filled skutterudite Os4LaP12 by r²SCAN → E_above_hull 0.0 meV/atom, cohesive energy (E_coh) 5.24 eV/atom, DOS at EF 0.30 per eV per atom, band value of the electronic specific heat coefficient 11.9 mJ/(mol K²), calculated density 7.91 g/cm3, spin-orbit-corrected formation energy per atom -0.701 eV/atom; vs lab value: Sommerfeld coefficient 20.1 mJ/(mol K²) (at low temperatures, from the heat capacity, on a polycrystal)
MoAl [P63/mmc] by PBEsol+DMFT → electronic specific-heat coefficient γ 3.554 mJ/(mol K²)